DFT results

hexagonal Sr2Ni12Ge7 [P-6, #174]; r2SCAN; intraband plasma frequency 2.47 eV; v_F,rms 2.21 ×10⁵ m/s; resistivity–mean free path product (ρλ) 19.6 ×10⁻¹⁶ Ω m²; minimum plasma frequency 1.64 eV; maximum plasma frequency 3.59 eV; ρλ along the most favorable axis 10.3 ×10⁻¹⁶ Ω m²
orthorhombic WCoPt [Imm2, #44]; r2SCAN; D(E_F) 0.54 per eV per atom
triclinic Li2Sb4S7 [P-1, #2]; r2SCAN+rVV10; energy above the convex hull 37 meV per atom; cohesion energy 3.34 eV per atom; calculated density 3.91 g/cc; formation energy with SOC -0.565 eV per atom
orthorhombic RbNbS3 [Cmc2_1, #36]; r2SCAN+rVV10; E(VB) − E(VB−1) 0.17 eV
hexagonal LaMg2Ni3 [P6/mmm, #191]; r2SCAN; La 5d orbital occupancy per atom 2.8; La 5d-band center vs. E_F (occupied states) -2.83 eV; La 4f orbital occupancy per atom 0.3; La 4f-band center vs. E_F (occupied states) -1.85 eV; Ni 3d orbital occupancy per atom 9.0; Ni 3d-band center vs. E_F (occupied states) -1.92 eV
LuSe3 in bilayer form; r2SCAN+rVV10 (remark: this method failed a lab check: work of separation); interlayer separation energy 0.385 J m⁻²
hexagonal Gd3RhAl3Ge2 [P-62m, #189]; r2SCAN; D(E_F) 0.29 per eV per atom
trigonal BiAlTeO6 [P-31c, #163], mobile electrons; r2SCAN with spin–orbit coupling; absolute Seebeck coefficient S(T = 300 K) at doping level N = 1e+18 cm⁻³ -404 uV/K; absolute Seebeck coefficient S(T = 300 K) at doping level N = 1e+19 cm⁻³ -214 uV/K; absolute Seebeck coefficient S(T = 300 K) at doping level N = 1e+20 cm⁻³ -75 uV/K; absolute Seebeck coefficient S(T = 300 K) at doping level N = 1e+21 cm⁻³ -48 uV/K
monoclinic CrCo3As4 [Pm, #6]; r2SCAN; D(E_F) 0.38 per eV per atom
tetragonal ScTiGa4 [I-4m2, #119], (116) facet; r2SCAN; vacuum work function 4.20 eV
MgInCrO4 [P4122], at 300 K; r2SCAN+U; 50% quantile of the κ_L-weighted phonon frequency distribution for a 100 nm grain size 99 cm^-1; 90% quantile of the κ_L-weighted phonon frequency distribution for a 100 nm grain size 260 cm^-1
tetragonal CuHg2AlS4 [I-4, #82]; HSE06; m_e* 0.16 m_0
hexagonal GaS (0001)/cubic BeS (110) interface, lattice match 2; r2SCAN+rVV10 with HSE06 band edges; ΔE_v (GaS relative to BeS) 1.10 eV; ΔE_c (GaS relative to BeS) -0.705 eV
KLi2MoF6 [C2]; r2SCAN+U; c-axis hole effective mass 8.4 m_0
tetragonal USbTe [P4/nmm, #129]; r2SCAN; volume per atom 29.4 A^3/atom [experiment: volume 28.15 Å³/atom (diffraction)]
monoclinic PtTa2S4Se2 [C2/m, #12], two-dimensional structure, 2 layers; r2SCAN+D3(BJ); energy of cleavage 0.47 J m⁻²
C16H22N10O10 [P-1]; r2SCAN+rVV10; energy above the convex hull 510 meV per atom; cohesion energy 4.43 eV per atom; calculated density 1.67 g/cc
O2I [P21/c], neutral I vacancy (4-fold site), 24-atom cell, O-rich; PBEsol+D3(BJ) (remark: doubtful: it includes the strain energy of another functional's geometry); formation enthalpy 1.84 eV
monoclinic Na2Li2Sr2CaSi2N6 [Cm, #8]; an estimate of Ce³⁺'s light (PBEsol ΔSCF and a learned potential's force constants); predicted Stokes shift ΔS of the Ce³⁺ activator 0.37 eV; est. emission FWHM per band (Ce³⁺ doublet, 300 K) 245 meV
chalcopyrite BeSiN2 [I-42d], +1% biaxial strain in the (110) plane; LDA; calculated direct band gap 3.496 eV
orthorhombic CdZnO2 [Cmc2_1, #36]; r2SCAN; wavenumber of the highest-lying longitudinal polar phonon 544 cm^-1
ZrRuTe [F-43m]; r2SCAN; powder SHG coefficient 40.5 pm/V; maximum SHG coefficient d for parallel pump and harmonic polarizations 55.4 pm/V; optical index n 3.963; Miller δ 0.013 pm/V
SmCoGa5 [P4/mmm]; r2SCAN; enthalpy of formation -0.45 eV per atom
SrAgBi [F-43m], (110) surface, 10.0 Å film; HSE06 (remark: doubtful: it includes the strain energy of another functional's geometry); surface energy σ 0.46 J m⁻²
monoclinic lithium orthoborate [P2_1/c, #14], point defect Ge_B; r2SCAN with HSE06 band edges (remark: further charges may be stable); full width at half maximum of the emission band at 300 K for hole capture at charge -1 0.81 eV
orthorhombic CdZnAsP [P2_12_12_1, #19]; r2SCAN; shear modulus G 38 GPa; modulus of elasticity in tension 96 GPa
tetragonal Hf4NbRu5 [P4/mmm, #123]; r2SCAN; Fermi-level density of states g(E_F) in the presence of SOC 0.41 per eV per atom; spin-orbit-corrected cohesive energy E_coh 6.84 eV per atom
rhombohedral CaGa2Br6 [R3, #146]; r2SCAN+rVV10 shifted to the HSE06 gap; static refractive index n(0) 1.90; electronic contribution to the dielectric constant 3.62; refractive index at a wavelength of 589 nm 1.96; long-wavelength birefringence 0.040; Δn at 589 nm 0.029; V-number 22
PbMo2O5(SeO3)2 [P-1]; r2SCAN+rVV10; energy above the convex hull 3 meV per atom; cohesion energy 4.81 eV per atom; calculated density 5.23 g/cc; formation energy with SOC -1.542 eV per atom
Fe7Ga [I4/mmm]; r2SCAN; ⟨V_Bader⟩(Fe) 11.7 Å3; ⟨V_Bader⟩(Ga) 13.0 Å3
Ga2Te3 [Cc], Mn on Ga's site, site 4a at 0 0.09 0, in the growth that favours it most; r2SCAN+rVV10 with HSE06 band edges (remark: further charges may be stable); formation energy in the -2 charge state with the Fermi level at the valence band maximum 2.59 eV
rhombohedral Y8C3NSe4 [R-3m, #166]; r2SCAN; d_NN(Y–C) 2.53 angstrom; d_NN(Y–N) 2.54 angstrom; d_NN(Y–Se) 2.89 angstrom